r2SCAN+rVV10 predicts that the 151Eu Mössbauer effect in Eu2PbS3 in #164 has a Eu Mössbauer isomer shift with respect to EuF3 of -10.7 mm/s, a Eu quadrupole coupling constant of 0.85 mm/s, an EFG tensor eigenvalue Vzz for Eu of 0.68 ×10²¹ V/m² and an asymmetry parameter of the electric field gradient at Eu of 0.00.
r2SCAN predicts that MgO11P4 in #14 has a P 3p orbital occupancy per atom of 1.1, a mean energy of the filled phosphorus 3p states measured from the valence band edge of -5.94 eV, an O 2p orbital occupancy per atom of 5.0 and a mean energy of the filled oxygen 2p states measured from the valence band edge of -3.09 eV.
r2SCAN gives Fe7Co4Ga in P-1 a maximum local magnetic moment of 2.94 μB, a saturation magnetization of 2.20 T, an absolute value of the spin polarization at EF of 32 % and an E(lowest non-FM order) − E(FM) of 120 meV per magnetic atom.
HSE06 predicts that the neutral V(Hg) defect in beta-Ag2HgI4 (35 atoms per supercell) has a theoretical largest energy gap near the Fermi level of 2.020 eV. Experiment gives Ag2HgI4 (I-4) a band gap of 2.45 eV (nanostructure, diffuse reflectance).
r2SCAN predicts that Ca3LaZn4 in #123 has a reflection dip wavelength λ_dip of 610 nm and a reflectance at the dip of 56 %.
r2SCAN+rVV10 predicts that the (102) face of BBa3PS7 in #62 (2 S termination above Ba2S2) has an outward relaxation of surface S atoms relative to the slab center of -0.21 Å.
HSE06 gives Li on Cd's site in Mg2HgCdSe4 in I-42m a (1+/1-) transition level above the valence band of 0.52 eV and a (1+/1-) transition level below the conduction band of 1.46 eV.
r2SCAN predicts that TaWO6 in Fm-3m has a free-carrier plasma frequency of 2.28 eV, a root mean square (RMS) electron velocity on the Fermi surface of 3.01 ×10⁵ m/s, a ρ0λ product of 29.0 ×10⁻¹⁶ Ω m² and a spin polarisation of the current of -100 %.
r2SCAN gives GeY2 in #189 an electronic DOS at the Fermi energy of 0.32 per eV per atom.
a thermal average over PBEsol's bands (fitted to HSE06's, with spin-orbit coupling) predicts that Li4In3AlSi4 in P-43m (carriers: holes) has a hole transport effective mass m*σ from HSE06 bands of 0.291 m0.
r2SCAN gives β-Ge3N4 in #176 a heat capacity per unit mass at constant volume and 298 K of 0.417 J/g·K.
HSE06 gives Ag2AlBSe4 in #82 a theoretical energy band gap of 2.37 eV.
r2SCAN predicts that INaO6V in #149 has an abs(CQ) for V of 10.3 MHz, a max. NQR freq. (V) of 2.17 MHz, an EFG tensor eigenvalue Vzz for I of 2.90 ×10²¹ V/m², an asymmetry parameter of the electric field gradient at I of 0.78, an abs(CQ) for I of 48.2 MHz and a max. NQR freq. (I) of 13.2 MHz.
HSE06 gives the Cl(O) defect in LN-type O3SnZn a (1+/0) donor level above the valence band of 3.13 eV and a donor ionization energy (1+/0) of 0.01 eV.
r2SCAN predicts that CrRh3 in #221 has a pressure coefficient dω/dp of the highest optical phonon of 2.4 cm-1/GPa, a −d ln ω_max/d ln V of 2.44, a minimum of −∂ln ωi/∂ln V over modes with ωi ≥ 50 cm-1 of 1.8 and a bulk modulus of elasticity of 241 GPa.
r2SCAN+rVV10 predicts that Ba3PdSr in #31 has an out-of-plane distance between a layer's outermost nuclei of 5.12 Å, a basal spacing of the crystal of 7.74 Å and a shortest distance between atoms in adjacent layers of 4.49 Å.
r2SCAN+U gives wolframite-type MgO4W a modulus of rigidity of 70 GPa and a Young's modulus of elasticity of 182 GPa.
r2SCAN+rVV10 gives HfHO in P-4m2 a compression modulus of 188 GPa.
HISS predicts that AgAuPt2 in #10 (remark: without LO-TO splitting) has an ω_max(Γ) of 203 cm-1.
r2SCAN gives PSY in #62 an Y 4d orbital occupancy per atom of 1.9, a P 3p orbital occupancy per atom of 3.5, a S 3p orbital occupancy per atom of 4.7 and a mean energy of the filled sulfur 3p states measured from the valence band edge of -2.86 eV.
r2SCAN gives AgAl2CaGa2 in #164 a reflection dip wavelength λ_dip of 420 nm and a reflectance at the dip of 58 %.
r2SCAN with HSE06 band edges predicts that interstitial N in YWN3 in P21/m (remark: further charges may be stable) has a 0–0 transition energy for hole capture starting from charge state 0 of 1.24 eV and a lattice relaxation energy for hole capture by the 0 charge state of 0.97 eV.
PBEsol predicts that O6Pd2RaSr in #156 has a softest optical mode frequency at q = 0 (negative if unstable) of -58.26 cm-1, an average ε∞ of 5.622, a n∞ (orientational average) of 2.371 and a birefringence (ne − no) of 0.661.
r2SCAN gives MgPdSc2 in #123 a mean Bader atomic volume of scandium of 13.6 Å3, a mean Bader atomic volume of magnesium of 9.1 Å3 and a mean Bader atomic volume of palladium of 36.5 Å3.
r2SCAN with HSE06 band edges gives the V(S) defect in CdCu2S2SiTe2 in #42 (in the growth environment that most promotes this defect) (remark: further charges may be stable) a formation energy with the Fermi level at midgap of 1.57 eV.
HSE06 gives the Ag(Ga) defect in chalcopyrite AgGaS2 (remark: further charges may be stable) an acceptor ionization energy (0/1-) of 0.64 eV, a (0/1-) acceptor level below the conduction band of 1.61 eV, a (1-/2-) double acceptor level above the valence band of 1.20 eV and a (1-/2-) double acceptor level below the conduction band of 1.05 eV.
r2SCAN predicts that the (10-10) face of GaMg14Zn in #187 has a γ_surf of 0.68 J/m².
r2SCAN gives Cu3FS3Te in #160 an elastic constant C11 of 108 GPa, an elastic constant C12 of 49.4 GPa, an elastic constant C13 of 45.5 GPa, an elastic constant C33 of 107 GPa, an elastic constant C44 of 13.2 GPa and an elastic constant C14 of -6.9 GPa.
PBEsol predicts that CsTlTe in P3m1 has an orientationally averaged effective hole mass (harmonic average) of 0.879 m0, a VRH shear modulus G of 5.37 GPa, an E_VRH of 14.38 GPa, an elastic modulus C11 of 24.05 GPa and an elastic modulus C12 of 9.29 GPa.
r2SCAN+rVV10 gives GeP4Sr4 in #137 an elastic constant C11 of 92.9 GPa, an elastic constant C12 of 38.7 GPa, an elastic constant C13 of 28.8 GPa, an elastic constant C33 of 89.9 GPa, an elastic constant C44 of 28.1 GPa and an elastic constant C66 of 44.4 GPa.
r2SCAN gives BaBi2Ni2 in #12 an EFG tensor eigenvalue Vzz for Ba of -6.96 ×10²¹ V/m², an asymmetry parameter of the electric field gradient at Ba of 0.31, an abs(CQ) for Ba of 39.7 MHz, a max. NQR freq. (Ba) of 20.2 MHz, an EFG tensor eigenvalue Vzz for Ni of -1.60 ×10²¹ V/m² and an asymmetry parameter of the electric field gradient at Ni of 0.97.
r2SCAN gives Ag2BaIn2Mg in #164 a compression modulus of 47 GPa.